Calculated properties

At the r²SCAN level, cubic CuTi2S4 shows an imaginary dielectric function ε_2 (interband only) at 0.5 eV of 9.2, an imaginary dielectric function ε_2 (interband only) at 0.75 eV of 9.0, an imaginary dielectric function ε_2 (interband only) at 1 eV of 8.9, an imaginary dielectric function ε_2 (interband only) at 1.25 eV of 8.9, an imaginary dielectric function ε_2 (interband only) at 1.5 eV of 9.4 and an imaginary dielectric function ε_2 (interband only) at 2 eV of 9.4. According to r2SCAN with spin–orbit coupling, holes in the valence band of BaHI in P4/nmm has a Seebeck coefficient α for a doping density of 1e+18/cm³ at 600 K of 562 μV K⁻¹, a Seebeck coefficient α for a doping density of 1e+19/cm³ at 600 K of 365 μV K⁻¹, a Seebeck coefficient α for a doping density of 1e+20/cm³ at 600 K of 187 μV K⁻¹ and a Seebeck coefficient α for a doping density of 1e+21/cm³ at 600 K of 92 μV K⁻¹. At the PET-OMAD-S (machine-learned potential) level, YSc2Hf3C5N in P1 shows a volume of 13 A^3/atom. According to r2SCAN+U, LaFeWO6 in Pc has a largest local spin moment inside an integration sphere of 4.00 μ_B and an energy by which the best altermagnetic configuration is favored over the best non-altermagnetic one of -19 meV per magnetic atom. At the r2SCAN+rVV10 level, Ba3Pd2Sb3 in Cmcm shows a volume-specific absorption cross-section σ_abs/V of a small sphere in H₂O (400–700 nm) of 17 μm²/μm³ and a volume-specific absorption cross-section σ_abs/V of a small sphere in H₂O (700–1350 nm) of 5.2 μm²/μm³. According to HSE06 with spin-orbit coupling, Bi2SiO5 in Cmc21 has a HSE06 band gap including spin-orbit coupling of 3.68 eV, a VB-edge spin splitting Δ_v from HSE06 of 0.000 meV, a HSE06 k-linear spin-splitting coefficient at the VBM of 0.07 eV Å, a Rashba character of the spin texture around the valence band maximum in HSE06 of 83 %, a uniaxial share of the spin texture around the valence band maximum, calculated with HSE06 of 87 % and an overall single-axis fraction of the VBM spin texture (HSE06) of 87 %. At the r2SCAN+rVV10 level, BiCdO2Cl in P21/m (remark: without LO-TO splitting) shows a top zone-centre optical mode of 571 1/cm. According to r²SCAN, Tl2CrPaS4 in P2/m has an intraband plasma frequency of 1.60 eV, a v_F,rms of 2.99 ×10⁵ m/s, an interconnect figure of merit ρλ of 60.9 ×10⁻¹⁶ Ω m², an ω_p,min of 0.91 eV, a highest plasma frequency ω_p in any direction of 2.30 eV and a ρλ product along the best axis of 31.2 ×10⁻¹⁶ Ω m². According to HSE06+D3, Mg2Ga2S5 in P-3m1 (+2% biaxial strain in the (0001) plane) has a calculated minimum direct band gap of 2.207 eV, a strain energy of 7.026 meV per atom and an average in-plane stress (tensile positive) of 2.868 GPa. At the HSE06 with spin–orbit coupling level, Rb2TeSe2 in Cmc21 shows a Seebeck coefficient at zero doping and 900 K with 1/τ(E) ∝ DOS(E) of -776 μV K⁻¹. According to r2SCAN+U, CsCeCr2O8 in C2/m has an electric field gradient V_zz at Cs of -7.35 ×10²¹ V/m², a quadrupole asymmetry parameter for cesium of 0.37, an absolute value of eQV_zz/h at the cesium nucleus of 0.610 MHz, a position of the highest-frequency peak in the cesium NQR spectrum of 0.129 MHz, an electric field gradient V_zz at Cr of -1.38 ×10²¹ V/m² and a quadrupole asymmetry parameter for chromium of 0.58. At the r²SCAN level, Mg2Rh2In in Immm shows an imaginary dielectric function ε_2 (interband only) at 0.5 eV of 33, an imaginary dielectric function ε_2 (interband only) at 0.75 eV of 43, an imaginary dielectric function ε_2 (interband only) at 1 eV of 31, an imaginary dielectric function ε_2 (interband only) at 1.25 eV of 27, an imaginary dielectric function ε_2 (interband only) at 1.5 eV of 21 and an imaginary dielectric function ε_2 (interband only) at 2 eV of 16. At the r2SCAN+rVV10 level, the cubic Ir(111)/orthorhombic Si2CN4(100) interface shows a shortest nearest-neighbour distance across the interface of 2.03 angstrom and an interface dipole Δ of 0.12 eV. According to r²SCAN, the (100) surface of V6Ni16Si7 in Fm-3m has a specific surface energy of 2.4 J m-2. At the r²SCAN level, cubic Laves phase YCo2(311) surface shows a work function φ of 3.3 eV. At the r2SCAN+rVV10 level, TaNi2Se6 in C2/m shows a volume of 20 A^3/atom. According to r²SCAN, LaAcAl2O6 in Fm-3m has a mean specific surface energy of the Wulff polyhedron of 1.56 J m-2, a relative area of the most exposed facet family in the Wulff construction of 64 %, a degree of flatness of the equilibrium particle shape of 1, an elongation of the equilibrium crystal shape of 1, a sphericity Ψ of the equilibrium particle shape of 0.97 and an E_form (5 nm NP) of -3.465 eV atom⁻¹. According to Meep, on r2SCAN with the gap of HSE06, BaMnS2 in Pnma has a wire-grid polarizer extinction ratio at 193 nm of 36.1 dB and a WGP transmittance at 193 nm of 27 %. At the r2SCAN+rVV10 level, Bi2Ge2Se5 in P-3m1 shows a mean Bader atomic volume of bismuth of 23.9 Å³, a mean Bader atomic volume of germanium of 18.2 Å³ and a mean Bader atomic volume of selenium of 29.7 Å³. When unstrained AlAs (F-43m) is measured, the volume is 22.67 Å³/atom (diffraction). According to GFN1-xTB (tight binding), wurtzite AlAs (-1% uniaxial strain parallel to [0001]) has a volume of 22 A^3/atom. According to r2SCAN+rVV10, amorphous ZnO–In2O3 (82.4 mol% ZnO, 17.6 mol% In2O3) (remark: a learned potential made the glass) has a ρ of 6.03 g/cc. At the PET-OMAD-S (machine-learned potential) level, CaZnV2O7 in C2 (remark: without LO-TO splitting) shows a top zone-centre optical mode of 890 1/cm. At the HSE12s level, CuAuSn in I4/mmm (+2% biaxial strain in the (001) plane) shows a calculated electronic band gap of 0.0 eV. According to r²SCAN, KLiAgPS4 in I-4 has a m_e* in the ab plane of 0.94 m0 and an electron effective mass m_e* along the c direction of 0.59 m0.